Crystal	Space group	System	experimental value	Method	Average volume per atom [Å³ per atom]
NbW2Mo9	Immm, no. 71	(010) in-plane biaxial strain of -1.5%	-	PET-OMat-S (machine-learned potential)	15.8
TiGeMoS4	P321, no. 150	-	-	r2SCAN+rVV10	19.6
BaCuBSe3	C2/m	at 2 GPa	-	DFT (r2SCAN)	23.5
Y2(CN2)3	C2/m	-	-	DFT (r2SCAN)	12.7
Mg3Zr5	Pmm2, no. 25	-	-	DFT (r2SCAN)	22.9
Ti2Ag	Cmcm, no. 63	-	-	DFT (PBEsol)	16.4
beta-Ge3N4	P63/m, no. 176	-	-	DFT (r2SCAN)	12.4
Mn7V5O16	P21/c, no. 14	-	-	r2SCAN+U	11.2
c-Si	-	-	volume = 20.02 Å³/atom (298 K, diffraction)	DFT (PBEsol)	20.1
Li2Ge4O9	Pca21, no. 29	-	volume = 11.36 Å³/atom (150 K, diffraction)	SevenNet-0 (machine-learned potential)	11.9
CaCoPdSi2	I-4m2	-	-	DFT (r2SCAN)	16.3
Be2Si2AsP3	C2, no. 5	-	-	GAM	17.3
FeAlSi	I4mm, no. 107	-	-	DFT (r2SCAN)	12.1
NaMnAs2O7	C2, no. 5	-	-	r2SCAN+U	12.2
CaVSi4O11	Pna21, no. 33	-	-	r2SCAN+U	15.3
Ba4CaS5	R-3m	-	-	r2SCAN+rVV10	30.6